Formula	Symmetry	System	Theory	Volume [Å³ per atom]	experiment
SrMnPu₂N₄	#63	-	r²SCAN	15.2	-
Ce₃Pt₄	#148	-	r²SCAN	22.2	-
Hf₄NiB	#12	-	r²SCAN	17.2	-
MgSb2O6	P-421m	-	SCAN	11.5	MgSb2O6 (P42/mnm): volume 10.97 Å³/atom (diffraction)
V₃GeC₂	#194	-	r²SCAN	10.8	-
CdIn2GeN4	I-42m	-	r²SCAN	14.3	-
Sr2AlNbO6	Fm-3m	-	HSE	11.7	-
RbK₂MoS₄	#5	-	r2SCAN+rVV10	28.9	-
AuGaHfO3	P21/c	-	r²SCAN	13.6	-
CdTlN₃O₆	#146	-	GGA-PBEsol	13.9	volume 14.07 Å³/atom (diffraction)
Sc₆RuTe₂	#189	uniaxial strain ε = -2.25% along [11̄00]	r²SCAN	22.2	-
SrIr₂	#194	-	r²SCAN	18.9	-
CeNF	R-3m	-	SevenNet-0 (machine-learned potential)	14.7	-
AuBr₃	#2	-	vdW-DF3-opt1	29.5	AuBr3 (P21/c): volume 30.66 Å³/atom (diffraction)
Ce₂O₂Se	#164	-	LDA+U	19.2	-
Nb₂Mo₂C₃	#12	-	r²SCAN	12.1	-